Formula, Space group, Method, Bulk modulus [GPa], experiment
ScCo₃Al₂, #164, DFT (r2SCAN), 134, -
Au₂GaAl₃, #115, DFT (r2SCAN), 115, -
ScNi₂Sn, #194, DFT (r2SCAN), 132, -
orthorhombic cesium lead bromide, #62, r2SCAN+rVV10, 19, "bulk modulus = 17.5 GPa (orthorhombic perovskite, 300 K, high-pressure synchrotron powder XRD)"